We ran G0W0@r2SCAN on GaAl(H₂S)BrCl₅·H₂O (P2₁, No. 4) and found that its calculated smallest direct gap from G₀W₀, neglecting the electron–hole interaction is 7.25 eV.
We ran r2SCAN+rVV10 on Rb₂WS₄ (Pnma, No. 62) (absolute temperature 300 K) and found that its lattice contribution to the thermal conductivity parallel to a is 0.40 W/mK, its κ_ph ∥ b is 0.52 W/mK and its κ_lat (c axis) is 0.34 W/mK.
We ran r2SCAN+rVV10 on Ba₂PtSe (R3̄m, No. 166) (absolute temperature 600 K) and found that its third- to second-order force ratio F_3/F_2 in percent at classical thermal displacements is 29, its four-phonon share of heat-carrying phonon scattering in per cent is 17 and its percentage of κ_lat carried by phonon coherences is 6.
When Ga vacancy in AgMgGaSe3 (Cm) (in the growth that favours it most) is calculated with r2SCAN+rVV10 with HSE06 band edges (remark: further charges may be stable), the formation energy (E_F = E_g/2) is 1.79 eV.
When the Al(Ga)-C(O) associate in beta-Ga₂O₃ (C2/m, No. 12) is calculated with DFT-HSE06 (remark: Al_Ga–C_O(+2) has rearranged away from the named sites; the host may rearrange around Al_Ga–C_O(+2)), the magnetic moment (q = +2) is 0 Bohr magnetons.
When alpha-SnS (Pnma) (+1% biaxial strain in the (100) plane) is calculated with DD-RSH-CAM (remark: doubtful: the result may owe much to the strain of another method's geometry), the calculated band gap is 1.45 eV. Measurements on unstrained SnS (Pnma) find a band gap of 1.06 eV (single crystal, XPS and inverse photoemission).
We ran PET-OMAD-S+D3(BJ) (machine-learned potential) on GaBrI2 (C2/m) (at 3 GPa) and found that its softest optical mode frequency at q = 0 (negative if unstable) is 17.49 cm-1.
When CeSmO₂Cl₂ (P4mm, No. 99) is calculated with r2SCAN+U shifted to the HSE06 gap, the long-wavelength refractive index is 1.93, the electronic part of the relative permittivity (ε_el) is 3.71, the refractive index at a wavelength of 589 nm is 1.95, the static electronic birefringence is 0.034, the refractive-index anisotropy at 589 nm is 0.036 and the constringence is 52.
When Hg₃I₂ (Fdd2, No. 43) is calculated with r2SCAN+D4, the calculated density is 7.54 g/cm3 and the E_hull (compound itself excluded from the hull) is 48 meV atom⁻¹.
When MnBPO4(OH)2 (P3121) is calculated with r2SCAN+U, the effective density of states for holes at room temperature is 8.7e+20 per cm³, the E(VB) − E(VB−1) in the spin channel of the valence-band maximum is 0.00 eV and the energy distance to the opposite-spin VBM is 0.14 eV.
When Sr₃Ge₂N₂ (P2₁/m, No. 11) is calculated with HSE06 + SOC, the undoped electrical conductivity over relaxation time along the best-conducting direction at room temperature is 360 ×10¹⁸ per Ω m s, the undoped electrical conductivity over relaxation time along the best-conducting direction at 600 K is 360 ×10¹⁸ per Ω m s, the undoped electrical conductivity over relaxation time along the best-conducting direction at 900 K is 360 ×10¹⁸ per Ω m s, the σ/τ (no doping, second principal direction, T = 300 K) is 8.9 ×10¹⁸ per Ω m s, the σ/τ (no doping, second principal direction, T = 600 K) is 8.9 ×10¹⁸ per Ω m s and the σ/τ (no doping, second principal direction, T = 900 K) is 8.8 ×10¹⁸ per Ω m s.
When Nb3TeBr4Cl3 (P3m1) is calculated with r2SCAN+rVV10, the formation energy is -1.28 eV/atom.